Simulation summary

compound; space group; system; method; result; experimental value
PtNiSe₂; -; ultrathin sheet, two monolayers in the same orientation, selenium above nickel; PBE+D3(BJ); "density of states within about 0.2 eV of the Fermi energy 0.628 states/eV per atom; bilayer E_bind per unit area 0.629 J/m²"; -
Ni; Im-3m; -; DFT-r2SCAN; "density of states within about 0.2 eV of the Fermi energy 1.106 states/eV per atom; average vF 3.896 10⁵ m/s; near-EF spin polarization -72.13 %; maximum local spin moment 0.626 μ_B"; Ni (Fm-3m): ordered moment = 0.62 μB (for Ni, neutron scattering)